Calculated properties

With G0W0@r2SCAN, we obtain for Sr2BaO3 (Immm, #71) a calculated E_g (G0W0) of 4.60 eV. Calculations on orthorhombic MgB12C2 with G0W0@r2SCAN yield a calculated E_g (G0W0) of 3.18 eV. With G0W0@r2SCAN, we obtain for CaPr2Te4 (I-42d) (remark: 4f levels left out) a calculated E_g (G0W0) of 2.14 eV. As measured, GaCsS3 (P21/c) has a band gap of 2.78 eV (powder, optical absorption edge). Calculations on GaCsS3 (P21/c, #14) with G0W0@r2SCAN yield a calculated E_g (G0W0) of 4.62 eV.